DFT results

We ran PET-OMat-S (machine-learned potential) on Cu3Au-type PtCu3 (+1.2% uniaxial strain along [001]) and found that its minimum optical phonon frequency ω_min at the Γ point (imaginary modes negative) is 133.7 cm⁻¹.

When KMn2O4 [Pm] is calculated with r2SCAN+U, the ΔH_f is -1.96 eV/atom.

We ran DFT (r2SCAN) on Cs2NbHO3 [Cm] and found that its volumetric mass density is 5.15 g cm⁻³ and its formation energy with respect to competing phases is 29 meV per atom.

We ran DFT (PBEsol) on antifluorite sodium oxide and found that its volume per atom is 14.1 Å3/atom. Measurements on it find a volume of 14.25 Å³/atom (diffraction).

We ran DFT (r2SCAN) on Mo6Be2C7 [R3m] and found that its ΔH_f is -0.18 eV/atom.

When NaBiMn2O6 [R3] is calculated with r2SCAN+U, the volumetric mass density is 6.80 g cm⁻³ and the electronic DOS g(E_F) is 0.05 per eV per atom.

When beta-Mg3As2 [P-3m1] is calculated with DFT (PBEsol), the bulk modulus is 57 GPa.

When Ca2FeO4 [P21/c] is calculated with r2SCAN+U, the calculated direct band gap is 0.52 eV.